## PtHI (No. 40)
r2SCAN+rVV10 results
atomic volume: 21 A^3/atom

## CaCu6Sn6 (No. 71)
r2SCAN results
atomic volume: 18 A^3/atom

## CaIn2Sb (No. 123)
r2SCAN+rVV10 results
atomic volume: 26 A^3/atom

## TiVMo2O6 (No. 146), +2.4% biaxial strain in the (0001) plane
PET-OMat-S (machine-learned potential) results
atomic volume: 12 A^3/atom

## Nb2Mn (I4/mcm)
HSE06 results
atomic volume: 17 A^3/atom

## Au3SbBi2 (Cmcm)
r2SCAN results
atomic volume: 25 A^3/atom

## Mn2VGa (No. 225)
r2SCAN results
atomic volume: 14 A^3/atom
experiment: volume = 14.15 Å³/atom (diffraction)

## Ta2WFe (No. 225)
r2SCAN results
atomic volume: 16 A^3/atom